Computed values

Crystal; Symmetry; Method; Remark; Formation energy from the elements [eV/atom]; lab value
CrPt6Cu; Fm-3m; r2SCAN; -; -0.22; -
monoclinic platinum germanide Pt₅Ge; C2/m; r2SCAN; -; -0.20; -
Pt5Ga; P-62m; r2SCAN-L; -; -0.20; -
hexagonal baria (BaO); P6₃/mmc; r2SCAN; -; -2.75; BaO (cubic, Fm-3m): formation enthalpy = -548.1 kJ/mol (298 K)
cubic intermetallic ZrRuAl₃; Pm3̄m; r2SCAN; -; -0.63; -
tetragonal thallium silver selenide TlAgSe; P4/nmm; r2SCAN; -; -0.31; TlAgSe (phase not stated): formation enthalpy = -75.8 kJ/mol, or -0.262 eV/atom (298 K, EMF)
tetragonal strontium cobalt rhodium phosphide SrCoRhP₂; I4̄m2; r2SCAN; -; -0.93; -
L12 ErPt₃; -; SCAN; -; -1.21; formation enthalpy = -370 kJ/mol (by direct synthesis calorimetry)
HfAu5Al4; P4/mmm; LDA; doubtful: it includes the strain energy of another functional's geometry; -0.40; -
hexagonal calcium iridium silicide CaIr₆Si₄; P6̄m2; r2SCAN; -; -0.81; -
TlV4O8; Cm; r2SCAN+U; -; -2.32; -
tetragonal chromium hafnium niobium oxide CrHfNbO₆; P4₂nm; r2SCAN+U; -; -3.11; -
monoclinic InGaAl₄P₂Sb₄; Cm; PBEsol; -; -0.20; -
tetragonal manganese(IV) oxide (MnO₂); I4₁/amd; r2SCAN+U; -; -1.74; MnO2 (Braunstein): formation enthalpy = -520 kJ/mol (298 K)
tetragonal lanthanum nickel rhodium arsenide La₂NiRh₄As₃; P4̄m2; r2SCAN; -; -0.94; -
ZrGeC2; P3m1; PET-OMAD-S (machine-learned potential); -; 0.25; -